Calculated properties

When MnVP2O7 in C2 is calculated with r²SCAN + spin-orbit coupling, the orbital magnetic moment of vanadium with spins along [0.13 0 1] is -0.029 Bohr magnetons and the V orbital magnetic moment (spin quantization axis along b) is -0.028 Bohr magnetons.
We ran r²SCAN+rVV10 on Ge3Te4 in R-3m and found that its exfoliation energy (E_exf) is 23.4 meV Å⁻², its energy cost per atom of exfoliating a layer is 47 meV/atom, its single-layer electronic density of states at the Fermi energy is 0.53 per eV per atom, its Φ_monolayer is 4.91 eV and its layer thickness between outermost atomic planes is 10.53 Å.
We ran OFR2 on NbFe2In in Fm-3m (+1% (110) biaxial strain) and found that its average volume per atom is 14.1 Å³/atom.
We ran PBEsol on MgLaAu2Zn2 in P-3m1 and found that its average volume per atom is 19.9 Å³/atom.
When Fm-3m BaF2(110) on Pnnm FeSe2(101) is calculated with r²SCAN+rVV10, the work of separation (WoS) is 0.242 J m-2, the minimum distance across the interface d_min is 3.21 Å and the interface dipole barrier is -0.223 eV.
We ran HSE06 + spin-orbit coupling on holes in Cs4KLiGa2F12 in R-3m (remark: The holes are so heavy that they may hop rather than move in bands, which the calculation assumes) and found that its Seebeck coefficient (1e+18 cm⁻³ doping, 900 K) is 906 μV/K, its Seebeck coefficient (1e+19 cm⁻³ doping, 900 K) is 708 μV/K, its Seebeck coefficient (1e+20 cm⁻³ doping, 900 K) is 509 μV/K and its Seebeck coefficient (1e+21 cm⁻³ doping, 900 K) is 311 μV/K.
When Sc4NiPd3 in P4/mmm is calculated with r²SCAN, the interband ε_2 at 3 eV is 6.3 and the interband ε_2 at 5 eV is 14.
When holes in kappa-Ga2O3 is calculated with r²SCAN + spin-orbit coupling (remark: The holes are so heavy that they may hop rather than move in bands, which the calculation assumes), the Seebeck coefficient (1e+18 cm⁻³ doping, 900 K) is 877 μV/K, the Seebeck coefficient (1e+19 cm⁻³ doping, 900 K) is 679 μV/K, the Seebeck coefficient (1e+20 cm⁻³ doping, 900 K) is 481 μV/K and the Seebeck coefficient (1e+21 cm⁻³ doping, 900 K) is 284 μV/K.
When neighborite (NaMgF3) is calculated with AM05, the computed energy band gap is 6.88 eV.
When RbKReF6 in P-31c is calculated with HSE06, the computed energy band gap is 4.12 eV.
When Ba2Ta2S7 in C2/m is calculated with r²SCAN+rVV10, the m_e* is 1.50 m0.
We ran PBEsol on a neutral In-on-Au antisite defect (next to 2 Au, 2 In and 4 Sb) in InAu2Sb in Pm (32-atom supercell, referenced to the pure elements) and found that its E_f is 0.29 eV.
When Th4PdPt3 in Pmm2 is calculated with r²SCAN, the plasma energy is 4.50 eV, the RMS Fermi velocity is 5.63 ×10⁵ m/s, the figure of merit ρ_0λ is 14.5 ×10⁻¹⁶ Ω m², the smallest intraband plasma frequency is 3.82 eV, the ω_p,max is 4.90 eV and the ρ × λ (best axis) is 12.5 ×10⁻¹⁶ Ω m².
When LiGdHg2Cd12S16 in Cm is calculated with r²SCAN+rVV10, the formation energy is -0.84 eV per atom.
When GaSe (R3m) is measured, the band gap is 2.0 eV. When γ-GaSe in R3m is calculated with HSE06+D3, the computed energy band gap is 1.74 eV.
We ran r²SCAN with HSE06 band edges on a F-on-O substitution in Bi2SiO5 in Cmc21 (Wyckoff site 8b, x = 0.25, y = 0.49, z = 0.22, growth conditions minimizing the defect formation energy) and found that its formation energy ΔE_f with the Fermi level at the center of the bandgap is 0.04 eV.
When AcTeCl in P4/nmm is calculated with r²SCAN+rVV10, the m_e* is 0.38 m0.
We ran r²SCAN on TaBe in Cmcm and found that its 5d-projected electron count per Ta site in the occupied bands is 3.8 and its normalized first moment of the occupied Ta 5d projected density of states about E_F is -1.61 eV.
We ran r²SCAN+rVV10 on AgGe2SbTe4 in Fmm2 and found that its Te 5p partial density of states at the Fermi level per eV per Te atom is 0.009.
When La5Al4Br4 in I4/mcm is calculated with r²SCAN+rVV10 (remark: metallic, and in good metals electrons carry most of the heat), the Pugh's ratio B/G is 1.60, the longitudinal speed of sound is 4.26 km s⁻¹, the transverse acoustic velocity is 2.49 km s⁻¹, the Debye sound velocity v_D is 2.76 km s⁻¹, the θ_Debye is 275 K and the κ_ph,min is 0.58 W/m·K.
When Al on Be's site in ZnBeSi2N4 in I-4 is calculated with HSE06, the charge-state transition level (+1/0) referenced to the VBM is 4.71 eV and the donor ionization energy (+1/0) is 0.07 eV.
As measured, unstrained AsSe (amorphous) has an optical gap of 2.0 eV (approximate). When AsSe in P21/c (-1% [010] uniaxial strain) is calculated with HSE06+D3(BJ), the computed energy band gap is 1.80 eV.
We ran r²SCAN+U+rVV10 on NaCu2MnBr6 in C2/c and found that its plasma energy is 0.91 eV, its RMS Fermi velocity is 1.22 ×10⁵ m/s, its figure of merit ρ_0λ is 81.3 ×10⁻¹⁶ Ω m², its smallest intraband plasma frequency is 0.60 eV, its ω_p,max is 1.07 eV and its ρ × λ (best axis) is 63.1 ×10⁻¹⁶ Ω m².
When ScZrSnN in P63mc (on the lattice of ScTiSnN) is calculated with WC, the density of states within about 0.2 eV of the Fermi energy is 0.370 states/eV per atom.
When Cd on Ga's site next to Zn on Ga's site in zinc-blende GaP in F-43m is calculated with HSE06, the pair binding energy (energy released on pairing) for Fermi level at the valence band maximum is 0.24 eV, the pair binding energy (energy released on pairing) for Fermi level in the middle of the gap is -0.35 eV, the pair binding energy (energy released on pairing) for Fermi level at the conduction band minimum is -0.35 eV and the pair binding energy (energy released on pairing) for neutral pair from neutral constituents is 0.24 eV.
We ran HISS on FeGa2Si in P63/mmc and found that its lowest optical-branch frequency at the BZ center (negative for an imaginary mode) is 107.2 cm^-1.
We ran r²SCAN on CaMn2B2C in I4/mmm and found that its maximum on-site magnetic moment is 3.30 Bohr magnetons, its μ_0M_s is 0.00 T, its spin polarization ratio at the Fermi energy (absolute value) is 0.00 % and its energy change from FM to the most stable non-FM ordering is -66.1 meV per magnetic atom.
When rutile-type CrO2 is calculated with r²SCAN+U, the ρλ along the worst axis is 48.2 ×10⁻¹⁶ Ω m² and the transport spin polarisation is 100 %.
When Mg2Cu in Fddd is calculated with r²SCAN, the Drude plasma energy is 5.7 eV, the root-mean-square Fermi velocity is 0.90 ×10⁶ m/s, the total DOS at the Fermi level (both spins) is 0.28 per eV per atom, the electron–phonon coupling constant λ is 0.19, the electron–phonon transport coupling constant λ_tr is 0.19 and the λ_tr-weighted median phonon energy is 18 meV.
We ran r²SCAN with HSE06 band edges on a Mg vacancy defect in columbite-type MgNb2O6 (growth conditions giving the lowest defect formation energy) (remark: further charges may be stable) and found that its formation energy (charge +3, Fermi level at VBM) is 1.04 eV, its formation energy (charge +2, Fermi level at VBM) is 1.79 eV, its formation energy (charge +1, Fermi level at VBM) is 2.97 eV and its formation energy (charge 0, Fermi level at VBM) is 4.39 eV.
When MgV2S4 in Pnnm is calculated with r²SCAN, the calculated density is 3.54 g/cc, the energy above the convex hull of competing phases is 101 meV/atom and the crystal binding energy relative to isolated atoms is 4.53 eV per atom.
We ran r²SCAN+U on BaSrCu3CmO7 in Pmm2 and found that its average volume per atom is 13.2 Å³/atom.